With r2SCAN, we obtain for amorphous Fe–Ni–B (62 at.% Fe, 5 at.% Ni and 33 at.% B) (remark: a learned potential made the glass) a phonon entropy Sph (T = 300 K) of 2.62 k_B per atom and a zero-point energy per atom of 57.4 meV/atom.
With r2SCAN, we obtain for Au2 Cu3 Ni1 [Cmmm] an energy above the hull (EAH) of 55 meV/atom, a cohesive energy Ec of 3.85 eV/atom, a total density of states (TDOS) at EF of 0.32 per eV per atom, a bare Sommerfeld coefficient of 4.56 mJ/(mol K²), a theoretical density of 13.34 g/cm³ and a DFT+SOC formation energy of 0.001 eV/atom.
With r2SCAN, we obtain for Ag2 Au3 Ge1 [Cmmm] an energy above the hull (EAH) of 107 meV/atom, a cohesive energy Ec of 3.27 eV/atom, a total density of states (TDOS) at EF of 0.30 per eV per atom, a bare Sommerfeld coefficient of 4.32 mJ/(mol K²), a theoretical density of 13.77 g/cm³ and a DFT+SOC formation energy of 0.054 eV/atom.
Calculations on Ag1 Ir1 Ti4 [P4/mmm] with r2SCAN yield an energy above the hull (EAH) of 30 meV/atom, a cohesive energy Ec of 5.19 eV/atom, a total density of states (TDOS) at EF of 0.51 per eV per atom, a bare Sommerfeld coefficient of 7.20 mJ/(mol K²), a theoretical density of 8.35 g/cm³ and a DFT+SOC formation energy of -0.397 eV/atom.
With r2SCAN, we obtain for Ca1 Cu4 Ga8 [I4/mmm] an energy above the hull (EAH) of 51 meV/atom, a cohesive energy Ec of 3.29 eV/atom, a total density of states (TDOS) at EF of 0.25 per eV per atom, a bare Sommerfeld coefficient of 7.8 mJ/(mol K²) and a theoretical density of 7.09 g/cm³.
Calculations on Ga1 Mg2 N4 Ta1 [Pmn2₁] with r2SCAN yield a molar heat capacity at constant volume at 50 K of 16.0 J/(mol K), a molar heat capacity at constant volume at 100 K of 49.6 J/(mol K), a molar heat capacity at constant volume at 200 K of 106.4 J/(mol K), a molar heat capacity at constant volume at 298 K of 141.6 J/(mol K), a molar heat capacity at constant volume at 600 K of 180.8 J/(mol K) and a molar heat capacity at constant volume at 1000 K of 192.8 J/(mol K).
With r2SCAN, we obtain for In1 Nb2 O6 [C2/m] an energy above the hull (EAH) of 109 meV/atom, a cohesive energy Ec of 6.10 eV/atom, a total density of states (TDOS) at EF of 0.35 per eV per atom, a bare Sommerfeld coefficient of 7.29 mJ/(mol K²) and a theoretical density of 5.41 g/cm³.
With r2SCAN, we obtain for ordered Sr₀.₅Ca₀.₅GaAl [P-3m1] an energy above the hull (EAH) of 31 meV/atom, a cohesive energy Ec of 3.24 eV/atom, a total density of states (TDOS) at EF of 0.29 per eV per atom, a bare Sommerfeld coefficient of 2.04 mJ/(mol K²) and a theoretical density of 3.54 g/cm³.
With r2SCAN, we obtain for Ti1 V1 W2 [F-43m] an energy above the hull (EAH) of 28 meV/atom, a cohesive energy Ec of 6.37 eV/atom, a total density of states (TDOS) at EF of 0.75 per eV per atom, a bare Sommerfeld coefficient of 7.12 mJ/(mol K²), a theoretical density of 12.52 g/cm³ and a DFT+SOC formation energy of -0.031 eV/atom.
Calculations on Mg1 Ru2 Sn2 [P4/mbm] with PBEsol+DMFT yield a γel of 5.250 mJ/(mol K²).
With r2SCAN, we obtain for Co1 Pd1 Si4 [R-3m] an energy above the hull (EAH) of 75 meV/atom, a cohesive energy Ec of 4.88 eV/atom, a total density of states (TDOS) at EF of 0.16 per eV per atom, a bare Sommerfeld coefficient of 2.28 mJ/(mol K²) and a theoretical density of 5.48 g/cm³.
Calculations on Ba1 Rh1 Sb1 [P2₁3] with r²SCAN+rVV10 yield an energy above the hull (EAH) of 18 meV/atom, a cohesive energy Ec of 4.51 eV/atom, a total density of states (TDOS) at EF of 0.25 per eV per atom, a bare Sommerfeld coefficient of 1.74 mJ/(mol K²), a theoretical density of 6.98 g/cm³ and a DFT+SOC formation energy of -0.890 eV/atom.
With r2SCAN, we obtain for Ag1 B1 Pd2 Pt1 [P4/mmm] an energy above the hull (EAH) of 50 meV/atom, a cohesive energy Ec of 4.77 eV/atom, a total density of states (TDOS) at EF of 0.10 per eV per atom, a bare Sommerfeld coefficient of 1.20 mJ/(mol K²), a theoretical density of 12.08 g/cm³ and a DFT+SOC formation energy of -0.174 eV/atom.
Calculations on Ba1 Ga1 Pt1 Sn2 [I4mm] with r2SCAN yield an energy above the hull (EAH) of 0.0 meV/atom, a cohesive energy Ec of 4.16 eV/atom, a total density of states (TDOS) at EF of 0.30 per eV per atom, a bare Sommerfeld coefficient of 3.60 mJ/(mol K²), a theoretical density of 8.42 g/cm³ and a DFT+SOC formation energy of -0.735 eV/atom.
With r2SCAN, we obtain for Au1 La1 Mg1 Zn2 [Imm2] an energy above the hull (EAH) of 46 meV/atom, a cohesive energy Ec of 2.89 eV/atom, a total density of states (TDOS) at EF of 0.57 per eV per atom, a bare Sommerfeld coefficient of 6.70 mJ/(mol K²), a theoretical density of 7.64 g/cm³ and a DFT+SOC formation energy of -0.506 eV/atom.
With r2SCAN, we obtain for amorphous Fe–Co–B (66 at.% Fe, 22 at.% Co and 12 at.% B) (remark: a learned potential made the glass; some cells are partly ordered) a phonon entropy Sph (T = 300 K) of 3.20 k_B per atom and a zero-point energy per atom of 44.0 meV/atom.
Calculations on Ni2 Pt3 [P4/m] with PBEsol, harmonic, at constant volume yield a PBEsol harmonic phonon heat capacity CV at 298 K of 118.5 J/(mol K).
Calculations on Ba4RhAu [C2/c] with r²SCAN+rVV10 yield an energy above the hull (EAH) of 32 meV/atom, a cohesive energy Ec of 3.45 eV/atom, a total density of states (TDOS) at EF of 0.55 per eV per atom, a bare Sommerfeld coefficient of 7.80 mJ/(mol K²), a theoretical density of 5.39 g/cm³ and a DFT+SOC formation energy of -0.349 eV/atom.
Calculations on Eu2 O5 U1 [C2/c] with r2SCAN yield an energy above the hull (EAH) of 1 meV/atom, a cohesive energy Ec of 6.51 eV/atom, a total density of states (TDOS) at EF of 1.07 per eV per atom, a bare Sommerfeld coefficient of 20.16 mJ/(mol K²), a theoretical density of 8.31 g/cm³ and a DFT+SOC formation energy of -3.539 eV/atom.
With PBEsol+DMFT, we obtain for delafossite PdCoO₂ [R-3m] (+4.5% shear deformation between [1-100] and [0001]) a γel of 1.448 mJ/(mol K²). In the lab, unstrained PdCoO2 (R-3m) shows a Sommerfeld coefficient of 1.28 mJ/(mol K²).
With r2SCAN, we obtain for Ba1 In4 Pt1 [Cmcm] an energy above the hull (EAH) of 18 meV/atom, a cohesive energy Ec of 3.50 eV/atom, a total density of states (TDOS) at EF of 0.35 per eV per atom, a bare Sommerfeld coefficient of 4.92 mJ/(mol K²), a theoretical density of 8.45 g/cm³ and a DFT+SOC formation energy of -0.612 eV/atom.
With r2SCAN, we obtain for Ca2Cu3AuGe4 [P-4m2] an energy above the hull (EAH) of 59 meV/atom, a cohesive energy Ec of 3.86 eV/atom, a total density of states (TDOS) at EF of 0.35 per eV per atom, a bare Sommerfeld coefficient of 8.2 mJ/(mol K²), a theoretical density of 7.00 g/cm³ and a DFT+SOC formation energy of -0.390 eV/atom.
Calculations on Co1 Ni6 Pt1 [P-6m2] with PBEsol+DMFT yield a γel of 183.12 mJ/(mol K²).
Calculations on Ce3 N8 Pa1 Sr4 [R-3m] with r2SCAN yield an energy above the hull (EAH) of 2 meV/atom, a cohesive energy Ec of 5.46 eV/atom, a total density of states (TDOS) at EF of 0.56 per eV per atom, a bare Sommerfeld coefficient of 21.3 mJ/(mol K²), a theoretical density of 6.72 g/cm³ and a DFT+SOC formation energy of -1.480 eV/atom.
With r2SCAN, we obtain for Ga9 La10 Mg1 O30 [P-1] an energy above the hull (EAH) of 19 meV/atom, a cohesive energy Ec of 5.99 eV/atom, a total density of states (TDOS) at EF of 0.35 per eV per atom, a bare Sommerfeld coefficient of 41.5 mJ/(mol K²) and a theoretical density of 7.07 g/cm³.
With r²SCAN+U, we obtain for Cu1 Ir1 O5 Pb1 [C2/m] an energy above the hull (EAH) of 18 meV/atom, a total density of states (TDOS) at EF of 0.16 per eV per atom, a bare Sommerfeld coefficient of 3.04 mJ/(mol K²), a theoretical density of 9.51 g/cm³ and a DFT+SOC formation energy of -0.984 eV/atom.
With r²SCAN+rVV10, we obtain for ordered Cd₀.₇₅Zn₀.₂₅Te [P-43m] a molar heat capacity at constant volume at 50 K of 25.2 J/(mol K), a molar heat capacity at constant volume at 100 K of 40.0 J/(mol K), a molar heat capacity at constant volume at 200 K of 47.0 J/(mol K), a molar heat capacity at constant volume at 298 K of 48.6 J/(mol K), a molar heat capacity at constant volume at 600 K of 49.6 J/(mol K) and a molar heat capacity at constant volume at 1000 K of 49.8 J/(mol K).
With PBEsol+DMFT, we obtain for As1 Ni1 Pd1 [P-62m] a γel of 5.556 mJ/(mol K²).
With PBEsol+DMFT, we obtain for SrScNi2Ga2 [P-3m1] (on the lattice of SrScPt2Ga2) a γel of 10.890 mJ/(mol K²).
With r²SCAN+rVV10, we obtain for Sc1 Te2 Zr1 [P4mm] an energy above the hull (EAH) of 73 meV/atom, a cohesive energy Ec of 4.96 eV/atom, a total density of states (TDOS) at EF of 0.19 per eV per atom, a bare Sommerfeld coefficient of 1.84 mJ/(mol K²), a theoretical density of 6.27 g/cm³ and a DFT+SOC formation energy of -1.154 eV/atom.
Calculations on Al4 Dy1 Fe1 [Pmma] with r²SCAN+DMFT at 600 K with a fixed double counting (remark: 4f levels left out) yield a DMFT magnetic-ion character of the band-edge states (lesser of the two edge values, 0 if there is no gap or a broad band defines it) of 0.00 % and an electronic heat capacity coefficient by DMFT of 7.62 mJ/(mol K²).
With PBEsol+DMFT, we obtain for Fe2 Si1 Ti1(110) surface [Fm-3m] (slab thickness = 8.0 Å) a γel of 14.004 mJ/(mol K²).